{"formula": "cubic Cs₂BiF₆ (cesium bismuth fluoride)", "sg": "Fm3̄m, no. 225", "xc": "r2SCAN shifted to the HSE06 gap", "absorption coefficient at 589 nm from direct transitions [per μm]": 0.00}
{"formula": "YO glass (atomic ratio Y:O = 40:60)", "case": "tungsten-on-yttrium substitution, mean over sites", "xc": "r²SCAN", "remark": "the same calculation in HSE06 failed its lab check; a learned potential made the glass", "triple donor level (3+/2+) above Ev [eV]": 2.12, "double donor level (2+/+) above Ev [eV]": 2.64, "donor level (+/0) above Ev [eV]": 2.89, "acceptor level (0/-) above Ev [eV]": 3.49, "transition level (2+/0) above Ev [eV]": 2.77, "transition level (+/-) above Ev [eV]": 3.19}
{"formula": "LaYCu2O2Te2", "sg": "P4mm", "xc": "r²SCAN", "remark": "signs depend on the cell's orientation", "r13^el [pm/V]": 0.34, "r33^el [pm/V]": -0.39, "r51^el [pm/V]": 0.40}
{"formula": "rhombohedral Mg₃Pd₃In intermetallic", "sg": "R3̄m, no. 166", "xc": "r²SCAN", "C11 [GPa]": 154, "C12 [GPa]": 77.2, "C13 [GPa]": 59.3, "C33 [GPa]": 139, "C44 [GPa]": 24.3, "C14 [GPa]": 14.7}
{"formula": "orthorhombic iron diboride", "sg": "Pnma, no. 62", "case": "at 20 GPa", "xc": "PBEsol+DMFT", "long-time d-shell moment in the paramagnet (maximum over sites) [μ_B]": 0.058, "maximum instantaneous local moment of a d shell [μ_B]": 1.627}
{"formula": "monoclinic BiGaCrO₅ (bismuth gallium chromium oxide)", "sg": "C2/c, no. 15", "xc": "r2SCAN+U", "magnetic moment per atom [μB/atom]": 0.25}
{"formula": "tetragonal Fe₃Co₄Pt intermetallic", "sg": "I4/mmm, no. 139", "case": "neutral cobalt-on-platinum antisite defect, 32-atom cell", "xc": "vdW-DF2", "mean density of states in a window of roughly ±0.4 eV centred on EF [states/eV per atom]": 0.951, "spin polarization near EF [%]": -55.25, "net spin magnetisation per cell [μ_B]": 61.15, "largest on-site spin moment [μ_B]": 2.718}
{"formula": "trigonal Y₃SnS₂ (yttrium tin sulfide)", "sg": "P3̄m1, no. 164", "xc": "r²SCAN", "mean Bader atomic volume of yttrium [Å3]": 16.1, "mean Bader atomic volume of tin [Å3]": 38.8, "mean Bader atomic volume of sulfur [Å3]": 27.8}
{"formula": "monoclinic RbV₃O₈ (rubidium vanadium oxide)", "sg": "P2₁/m, no. 11", "xc": "r²SCAN", "V–O nearest-neighbor distance [Å]": 1.59, "Rb–O nearest-neighbor distance [Å]": 2.87}
{"formula": "CsCl-type RuGa", "xc": "revPBE+D3", "formation energy per atom [eV/atom]": -0.37, "measured": "formation enthalpy = -70.8 kJ/mol (powder, high-temperature direct synthesis calorimetry)"}
{"formula": "CuAl (001)/RbBr (110)", "xc": "r2SCAN+rVV10", "remark": "this method failed a lab check: work of separation", "work of separation (WoS) [J m⁻²]": 0.518}
{"formula": "monoclinic Na₂Mn₂VSe₆ (sodium manganese vanadium selenide)", "sg": "C2/m, no. 12", "xc": "HSE", "computed Eg (one spin channel) [eV]": 2.28}
{"formula": "Cu (111)–β-gallia-type Ga₂O₃ (100) interface", "xc": "r2SCAN+rVV10", "remark": "this method failed a lab check: a work of adhesion's change between two substrates", "interfacial cleavage energy [J m⁻²]": 0.80, "min(W_sep, 2γ_metal) [J m⁻²]": 0.80, "contact angle (CA) [°]": 125}
{"formula": "orthorhombic CaCuGe₂ (calcium copper germanide)", "sg": "Cmcm, no. 63", "xc": "r²SCAN", "⟨ε2^inter⟩ (800–2500 nm)": 20}
{"formula": "monoclinic NaTl₄Cl₅ (sodium thallium chloride)", "sg": "C2/m, no. 12", "xc": "r2SCAN+rVV10", "Na–Cl nearest-neighbor distance [Å]": 2.78, "Tl–Cl nearest-neighbor distance [Å]": 3.04}
{"formula": "B₀.₇N₀.₃:H glass (30 at.% H, ρ = 2.272 g/cm³)", "xc": "r2SCAN+rVV10", "remark": "a learned potential made the glass", "electronic dielectric constant": 5.96, "static relative permittivity": 10.3}
{"formula": "tetragonal Ti₃Pt₅ intermetallic", "sg": "P4/mmm, no. 123", "case": "(110) surface plane, 9.3 Å film", "xc": "MEAM (force field)", "surface energy γ [J m⁻²]": 2.19}
{"formula": "rhombohedral Mg₃CdZn₃O₇ (magnesium cadmium zinc oxide)", "sg": "R3m, no. 160", "case": "neutral magnesium-on-zinc antisite defect (site 1 of 3), 42-atom cell, from the pure elements", "xc": "MACE-MPA-0 (machine-learned potential)", "defect formation enthalpy ΔHf [eV]": -2.36}
{"formula": "orthorhombic TmCuB₅O₁₀", "sg": "Ibam, no. 72", "xc": "r²SCAN", "root-mean-square displacement of boron atoms along a at 298 K [Å]": 0.084, "RMS atomic displacement (B, b axis, 298 K) [Å]": 0.068, "rms displacement of B along c at 298 K [Å]": 0.062, "root-mean-square displacement of oxygen atoms along a at 298 K [Å]": 0.106, "RMS atomic displacement (O, b axis, 298 K) [Å]": 0.079, "rms displacement of O along c at 298 K [Å]": 0.070}
{"formula": "ScMgPd", "sg": "I4mm", "xc": "r²SCAN", "optical absorption per unit volume of a small spherical particle in water between 400 and 700 nm [μm²/μm³]": 23, "optical absorption per unit volume of a small spherical particle in water between 700 and 1350 nm [μm²/μm³]": 5.9}
{"formula": "orthorhombic TiSiGe", "sg": "Amm2, no. 38", "case": "-1.5% biaxial strain in the (010) plane", "xc": "r²SCAN", "mean density of states in a window of roughly ±0.2 eV centred on EF [states/eV per atom]": 0.246, "strain-induced change in total energy [meV atom⁻¹]": 5.477, "average in-plane stress (σxx + σyy)/2 (tensile > 0) [GPa]": -3.919}
{"formula": "monoclinic YMoN₃ (yttrium molybdenum nitride)", "sg": "C2/c, no. 15", "xc": "r²SCAN", "formation energy per atom [eV/atom]": -1.12}
{"formula": "Li5TaO5", "sg": "C2/m", "case": "Sn on Ta's site", "xc": "the study of a defect (r2SCAN, along one configuration coordinate)", "defect luminescence FWHM at 300 K [eV]": 0.77, "HR factor of the defect": 21.8}
{"formula": "FeCo3Sb12", "sg": "R-3", "xc": "r²SCAN", "bulk modulus K [GPa]": 88}
{"formula": "monoclinic LaAuSnTe₃ (lanthanum gold tin telluride)", "sg": "P2₁/m, no. 11", "xc": "r2SCAN+rVV10", "energy separation between the two highest valence bands [eV]": 0.29}
{"formula": "orthorhombic MgCo₂B₂ (magnesium cobalt boride)", "sg": "Fddd, no. 70", "xc": "r²SCAN", "ρλ along the worst axis [×10⁻¹⁶ Ω m²]": 172}
{"formula": "monoclinic Rb₂TiSi₆O₁₅", "sg": "Cc, no. 9", "xc": "r²SCAN", "C44 [GPa]": 38.2, "C55 [GPa]": 32.5, "C66 [GPa]": 44.5, "C15 [GPa]": 3.7, "C25 [GPa]": -0.2, "C35 [GPa]": 15.0}
{"formula": "pyrophyllite dehydroxylate (Al₂Si₄O₁₁)", "xc": "PBEsol+D3(BJ)", "remark": "doubtful: it includes the strain energy of another functional's geometry", "formation energy per atom [eV/atom]": -2.83}
{"formula": "Sr3Se2Te", "sg": "P-3m1", "xc": "r²SCAN", "lowest zone-center optical phonon frequency (negative if imaginary) [cm^-1]": 70.85, "lattice thermal conductivity at 300 K, averaged over x, y and z [W/m·K]": 7.221, "lattice thermal conductivity κ⊥ (normal to c) at 300 K [W/m·K]": 7.100, "lattice thermal conductivity in the c direction at 300 K [W/m·K]": 7.464, "directionally averaged lattice thermal conductivity at 300 K without isotope scattering [W/m·K]": 7.505}
{"formula": "cubic Au₃NbTe₄ (gold niobium telluride)", "sg": "P4̄3m, no. 215", "case": "tellurium interstitial", "xc": "r2SCAN+rVV10 with HSE06 band edges", "number of singly occupied orbitals in the +2 charge state": 0.00, "number of singly occupied orbitals in the 0 charge state": 0.00, "number of singly occupied orbitals in the -1 charge state": 1}
{"formula": "tetragonal TiMo₂Ga₂ intermetallic", "sg": "P4/mbm, no. 127", "xc": "r²SCAN", "ρλ along the worst axis [×10⁻¹⁶ Ω m²]": 41.1}
{"formula": "byströmite (magnesium antimonate)", "case": "conduction electrons", "xc": "HSE06+SOC", "S (300 K, doping 1e+18 cm⁻³) [uV/K]": -344, "S (300 K, doping 1e+19 cm⁻³) [uV/K]": -160, "S (300 K, doping 1e+20 cm⁻³) [uV/K]": -45}